Calculations on RuAl (space group P213) with PET-OMAD-S (machine-learned potential) yield a Voigt–Reuss–Hill shear modulus of 77.00 GPa, a Hill-averaged Young's modulus of 203.9 GPa, a c11 of 289.8 GPa, a c12 of 145.3 GPa, a c44 of 80.32 GPa and a Poisson's ratio (Voigt–Reuss–Hill average) of 0.324. As measured, RuAl (Pm-3m) has a shear modulus of 106 GPa (polycrystal, experimental column of Table 8), a Young's modulus of 271 GPa (polycrystal, experimental column of Table 8) and a Poisson's ratio of 0.28 (polycrystal, experimental column of Table 8).
Calculations on Ca4 O3 S1 (space group Pm-3m) with PET-OMAD-S (machine-learned potential) yield a Voigt–Reuss–Hill shear modulus of 62.69 GPa, a Hill-averaged Young's modulus of 151.4 GPa, a frequency of the highest optical mode at Γ in the computed cell of 446.1 1/cm, a Poisson's ratio (Voigt–Reuss–Hill average) of 0.207, a polycrystalline longitudinal sound velocity of 7.409 km s⁻¹ and a polycrystalline transverse sound velocity of 4.502 km s⁻¹.
Calculations on InTaS2Se2 (space group P21/c) with PET-OMAD-S (machine-learned potential) yield a Voigt–Reuss–Hill shear modulus of 39.98 GPa, a Hill-averaged Young's modulus of 102.1 GPa, a Poisson's ratio (Voigt–Reuss–Hill average) of 0.277, a polycrystalline longitudinal sound velocity of 4.371 km s⁻¹, a polycrystalline transverse sound velocity of 2.429 km s⁻¹ and a θ_D from the mean sound velocity of 291.2 K.
Calculations on ScAgS2 (space group P3m1) with SevenNet-0 (machine-learned potential) yield a Voigt–Reuss–Hill shear modulus of 16.47 GPa, a Hill-averaged Young's modulus of 45.41 GPa, a c11 of 89.33 GPa, a c12 of 44.46 GPa, a c13 of 49.34 GPa and a c33 of 94.66 GPa.
Calculations on Pb2 S2 Se1 Sn2 Te1 (space group Pm) (2/2 SL) with PET-OMAD-S (machine-learned potential) yield a Voigt–Reuss–Hill shear modulus of 16.02 GPa, a Hill-averaged Young's modulus of 41.99 GPa and a frequency of the highest optical mode at Γ in the computed cell of 209.7 1/cm.
Calculations on Hg1 Se1 Te1 Zn1 (space group R3m) with Stillinger-Weber (force field) yield a Voigt–Reuss–Hill shear modulus of 19.13 GPa, a Hill-averaged Young's modulus of 51.47 GPa, a c11 of 77.24 GPa, a c12 of 41.55 GPa, a c13 of 42.50 GPa and a c33 of 94.39 GPa.
With GGA-PBEsol, we obtain for ZrSiC2 (space group P3m1) (-3% biaxial strain in the (0001) plane) a Voigt–Reuss–Hill shear modulus of 33.01 GPa, a Hill-averaged Young's modulus of 93.43 GPa, a c11 of 310.5 GPa, a c12 of 98.76 GPa and a c13 of 134.7 GPa.
Calculations on CsCl-type CsBr with GGA-PBEsol yield a Voigt–Reuss–Hill shear modulus of 9.54 GPa, a Hill-averaged Young's modulus of 23.86 GPa, a c11 of 31.26 GPa, a c12 of 8.21 GPa and a c44 of 8.41 GPa. As measured, CsBr (Pm-3m) has a shear modulus of 8.8 GPa (cubic, 293 K, polycrystal average from single-crystal data), a Young's modulus of 22 GPa, a C11 of 30.63 GPa (CsCl type, single crystal, 298 K, adiabatic), a C12 of 8.4 GPa (single crystal, 293 K, ultrasonic) and a C44 of 7.5 GPa (single crystal, 293 K, ultrasonic).